DFT-r2SCAN run on hexagonal Ta4GeC2N [P-6m2, #187] finished: minimum Ta–C interatomic distance = 2.17 angstrom, minimum Ta–N interatomic distance = 2.33 angstrom, minimum Ta–Ge interatomic distance = 2.71 angstrom
r2SCAN+rVV10 with HSE06 band edges run on PtSeS on MoTeS finished: conduction band offset (top layer relative to the bottom layer) = 0.115 eV
r2SCAN+U run on Na4CrO4 [P-1] finished: 44 component of the elastic stiffness tensor in Voigt notation = 26.3 GPa, 55 component of the elastic stiffness tensor in Voigt notation = 26.7 GPa, 66 component of the elastic stiffness tensor in Voigt notation = 32.3 GPa, 14 component of the elastic stiffness tensor in Voigt notation = 2.6 GPa, 15 component of the elastic stiffness tensor in Voigt notation = 8.3 GPa, 16 component of the elastic stiffness tensor in Voigt notation = 0.2 GPa
r2SCAN+rVV10 run on CdIn4P4S [R3m], at 600 K finished: median heat-carrier MFP = 79 nm, median v_g (heat carriers) = 2.2 km s⁻¹, κ-weighted median phonon relaxation time = 33 ps
DFT-r2SCAN run on rhombohedral Eu3Au2 [R-3, #148] finished: occupation n_5d per Eu atom = 1.5, occupied Eu 5d band centre relative to E_F = -2.32 eV, occupation n_4f per Eu atom = 6.9, occupied Eu 4f band centre relative to E_F = -0.53 eV, occupation n_5d per Au atom = 9.6, occupied Au 5d band centre relative to E_F = -4.95 eV
DFT-r2SCAN run on triclinic RbMnO2 [P-1, #2] finished: net spin moment = 0.00 μ_B/atom
r2SCAN+rVV10 with HSE06 band edges run on monoclinic C11H13ClN2O2 [P2_1, #4], vacancy on the hydrogen sublattice, site at 0.18 0.02 0.57, multiplicity 2, Wyckoff letter a finished: ZPL (e⁻ capture at q = 0) = 2.49 eV, reorganisation energy λ for electron capture by a centre of charge 0 = 0.35 eV, average vibrational quantum for electron capture by a centre of charge 0 = 133 meV, luminescence peak if a centre of charge 0 captures an electron radiatively = 2.14 eV, 300 K emission peak width (FWHM) for capture of a CBM electron by the 0 charge state = 0.51 eV
DFT-PBEsol run on tetragonal Ti2VSn [P4_2/mmc, #131] finished: isotropic aggregate V_S = 1.941 km s⁻¹, θ_D from elastic constants = 257.2 K
r2SCAN+rVV10 with HSE06 band edges run on rock-salt BaSe [Fm-3m, #225], oxygen-for-selenium substitution finished: (2+/+) charge transition level above the VBM = 0.11 eV, (2+/+) charge transition level below the CBM = 2.70 eV, (+/0) charge transition level above the VBM = 0.18 eV, (+/0) charge transition level below the CBM = 2.63 eV
DFT-r2SCAN run on RuAgCu2, (11-20) film, about 8 Å thick, with Mg for the outermost Ag (remark: doubtful) finished: workfunction = 3.82 eV
r2SCAN+rVV10 run on tetragonal MnTl2SnPo4 [I-42m, #121] finished: effective mass of conduction electrons within the a–b plane = 0.19 mₑ, effective electron mass in the c direction = 0.25 mₑ
r2SCAN+rVV10 run on tetragonal Nd2BiO2 (102) [I4/mmm, #139] finished: surface formation energy = 0.98 J/m^2
DFT-PBEsol run on tetragonal FePtAgNi5 [P4/mmm, #123] finished: lowest optical phonon frequency at Γ (imaginary shown as negative) = 109.7 cm-1
DFT-r2SCAN run on tetragonal NiIn6 [P4/mmm, #123] finished: interband imaginary permittivity ε″ at 0.5 eV = 176, interband imaginary permittivity ε″ at 0.75 eV = 99, interband imaginary permittivity ε″ at 1 eV = 53, interband imaginary permittivity ε″ at 1.25 eV = 34, interband imaginary permittivity ε″ at 1.5 eV = 25, interband imaginary permittivity ε″ at 2 eV = 22
DFT-r2SCAN run on rhombohedral ScV6Sn4 [R-3m, #166] finished: occupation n_5p per Sn atom = 3.1, occupied Sn 5p band centre relative to E_F = -3.14 eV
DFT-r2SCAN run on monoclinic K6HF5 [C2/m, #12] finished: electron effective mass in a direction tilted 15 degrees from the a axis = 1.6 mₑ, m_e* along b = 1.8 mₑ, electron mass 15° off the ab-plane normal = 2.2 mₑ
r2SCAN + spin-orbit coupling run on rhombohedral AgAsO3 [R-3, #148], positive charge carriers (holes) (remark: The undoped crystal's own electrons and holes change the coefficient by 10 μV/K or more up to 10¹⁹ per cm³ at 900 K, and the second set's often at heavier doping and lower temperature too. Those values hang on the gap, and on giving electrons and holes the same relaxation time. r2SCAN usually makes a gap too narrow. HSE06 gives these bands a gap of 2.17 eV) finished: Seebeck coefficient S at T = 900 K and doping concentration 1e+18 cm⁻³ = 77 μV/K, Seebeck coefficient S at T = 900 K and doping concentration 1e+19 cm⁻³ = 617 μV/K, Seebeck coefficient S at T = 900 K and doping concentration 1e+20 cm⁻³ = 438 μV/K, Seebeck coefficient S at T = 900 K and doping concentration 1e+21 cm⁻³ = 240 μV/K
DFT-r2SCAN run on orthorhombic ordered Ga0.2Al0.8P [Imm2, #44], evaluated at temperature T = 300 K finished: wavenumber below which vibrational modes carry 50% of the heat current = 74 cm-1, wavenumber below which vibrational modes carry 90% of the heat current = 183 cm-1
r2SCAN with HSE06 band edges run on monoclinic Ca2HfZrO6 [P2_1/c, #14], aluminum-for-zirconium substitution finished: (0/−) charge transition level above the VBM = 1.25 eV, (0/−) charge transition level below the CBM = 4.61 eV
r2SCAN+rVV10 run on tetragonal KIn4As3Se2 [P-4m2, #115] finished: compression modulus = 43 GPa
r2SCAN+rVV10 run on orthorhombic Al2Te2Se [Imm2, #44] finished: electron effective mass m_n* (density of states) = 0.56 mₑ, CB effective density of states at 300 K = 1e+19 cm⁻³, CB1–CB2 separation = 0.21 eV, hole mass = 0.97 mₑ, density of states effective mass of holes = 2.2 mₑ, effective valence band density of states (300 K) = 8.4e+19 cm⁻³
DD-r2SCANH with spin-orbit coupling run on monoclinic LiNb3O8 [P2_1/c, #14] finished: computed bandgap = 5.22 eV; vs expt.: band gap 3.89 eV (powder, optical absorption edge)
DFT-r2SCAN run on orthorhombic MnPtGe [Pnma, #62] finished: DOS at E_F = 0.29 per eV per atom
DFT-r2SCAN run on hexagonal Zr3Ir2PtAl3 [P-62m, #189] finished: real part of the dielectric function at 633 nm = 7.9, imaginary part of the relative permittivity at 633 nm = 29
DFT-r2SCAN run on orthorhombic Y2Ag3Zn [Pmm2, #25] finished: plasma frequency ω_p = 4.50 eV, rms Fermi velocity ⟨v_F²⟩^(1/2) = 5.05 ×10⁵ m/s, ρλ = 13.4 ×10⁻¹⁶ Ω m², minimum plasma energy ħω_p = 4.01 eV, maximum plasma energy ħω_p = 5.05 eV, best-axis ρλ = 11.6 ×10⁻¹⁶ Ω m²
PET-OMat-S (machine-learned potential) run on trigonal In2GaAs2Sb [P-3m1, #164] (remark: without LO-TO splitting) finished: ω_max(Γ) = 128 cm-1
rVV10 run on ZrSeTe [P63mc], sheet, 1 layer finished: cleavage energy = 0.37 J/m^2
r2SCAN+rVV10 run on SnSeTe (10% Te) [Pnma, #62], random-alloy phase finished: heat of formation = -0.45 eV/atom
r2SCAN+rVV10 run on rhombohedral Co4NiCu2 (11-20) [R3m, #160], 4.9 Å thin film (remark: doubtful: it includes the strain energy of another functional's geometry) finished: surface formation energy = 2.63 J/m^2
DFT-r2SCAN run on orthorhombic LaPt10Bi [Pmmm, #47] finished: average La Bader charge = 1.81 e, average Pt Bader charge = -0.29 e, average Bi Bader charge = 1.13 e
DFT-HSE06 run on rhombohedral CeSnAsN [R-3m, #166] finished: computed min. direct gap = 0.72 eV, computed E_g^SOC = 0.62 eV, computed minimum direct band gap with spin-orbit coupling = 0.69 eV
DFT-HSE06 run on monoclinic SnV3O8 [P2, #3] finished: computed min. direct gap = 1.26 eV, ρ_calc = 5.44 g/cm^3, energy relative to the most stable decomposition products = 60 meV atom⁻¹